rutile SnO2 (P42/mnm): calculated and measured properties

### Heat capacity at 300 K
| source | value | notes |
|---|---|---|
| PBEsol | 56.61 J/(K mol SnO2) | calculated |
| r²SCAN | 55.35 J/(K mol SnO2) | calculated |
| PET-OMAD-S (machine-learned potential) | 56.88 J/(K mol SnO2) | calculated |
| measured | 52.59 J/(mol K) | heat capacity, 298.15 K, evaluated compilation |

### Thermal expansion at 300 K
| source | value | notes |
|---|---|---|
| PET-OMAD-S (machine-learned potential) | 3.976 10⁻⁶/K | calculated |
| PBEsol | 3.726 10⁻⁶/K | calculated |
| r²SCAN | 3.44 10⁻⁶/K | calculated |
| measured | 4 10⁻⁶/K | 298 to 623 K |
| measured | 3.4 10⁻⁶/K | 300 K, average over axes |
| measured | 4.32 10⁻⁶/K | tetragonal |